Simulation summary

According to HSE06, SrCa₂CdF₈ in Pmmm, no. 47 has a calculated direct band gap of 7.36 eV and a calculated band-gap energy (incl. SOC) of 7.30 eV.
According to HSE06, CaGeF₆ in Fm3̄m, no. 225 has a calculated direct band gap of 8.82 eV and a calculated band-gap energy (incl. SOC) of 8.81 eV.
According to HSE06, Sr₃CePu₂N₆ in C2/m, no. 12 has a calculated direct band gap of 1.35 eV.
At the HSE06 level, C₁₀H₁₂AgF₃N₂O₂ in P1̄, no. 2 shows a calculated direct band gap of 3.83 eV and a calculated band-gap energy (incl. SOC) of 3.78 eV.
According to HSE06, orthorhombic CaVO₃ in Pnma, no. 62 has a calculated direct band gap of 1.76 eV.
At the HSE06 level, Sr2Ni(SeO3)3 in P-1 shows a calculated direct band gap of 4.70 eV.
According to HSE06, Ba2FeTaO6 in Fm-3m has a calculated direct band gap of 3.46 eV and a calculated band-gap energy (incl. SOC) of 3.37 eV.
According to HSE06, Cu₂InF₆ in Pnnm, no. 58 has a calculated direct band gap of 0.55 eV.
At the HSE06 level, K₂ReF₆ in P3̄m1, no. 164 shows a calculated direct band gap of 4.15 eV.
At the HSE06 level, Sr₂GaUO₆ in P2₁/c, no. 14 shows a calculated direct band gap of 4.02 eV.
At the HSE06 level, K₄HF₃ in Pm3̄m, no. 221 shows a calculated direct band gap of 6.15 eV and a calculated band-gap energy (incl. SOC) of 5.48 eV.
At the HSE06 level, SiH₂Cl₂ in Fdd2, no. 43 shows a calculated direct band gap of 6.69 eV and a calculated band-gap energy (incl. SOC) of 6.59 eV.
At the r²SCAN+rVV10 level, Fr₅NaI₆ in C2/m, no. 12 shows a calculated direct band gap of 3.87 eV, a calculated band-gap energy (incl. SOC) of 3.54 eV and a calculated SOC-corrected minimum direct gap of 3.54 eV.
According to r2SCAN, Ce4OS4Cl2 in Cmc21 has a calculated direct band gap of 0.82 eV.
At the HSE06 level, chalcopyrite Ga₀.₅Al₀.₅As in I4̄2d, no. 122 shows a calculated direct band gap of 2.08 eV, a density of 4.46 g cm⁻³ and an energy above the convex hull of competing phases of 4 meV atom⁻¹.
At the B3LYP level, orthorhombic LaScO₃ (on the r2SCAN structure) shows a calculated direct band gap of 6.12 eV. Experiment gives it a band gap of 6.0 eV (onset of optical conductivity).